First-principles data

Task: estimate the r2SCAN+rVV10 result for MgSO₄·4H₂O in P2₁/c, no. 14.
Answer: volume 8.5 Å³ per atom
When it is measured, the volume is 8.84 Å³/atom (diffraction).

Q: What does EAM (force field) give for MoWPt₄ in Pmmm, no. 47 (1 + 1 superlattice)?
A: The volume is 15.7 Å³ per atom.

Task: estimate the PBEsol result for InSc₂Al₄N₇ in R3m, no. 160 (-2% biaxial strain in the (0001) plane).
Answer: volume 11.9 Å³ per atom

Q: What does PBEsol give for Ga₂B₂N₂SbAs in Cm, no. 8?
A: The volume is 13.8 Å³ per atom.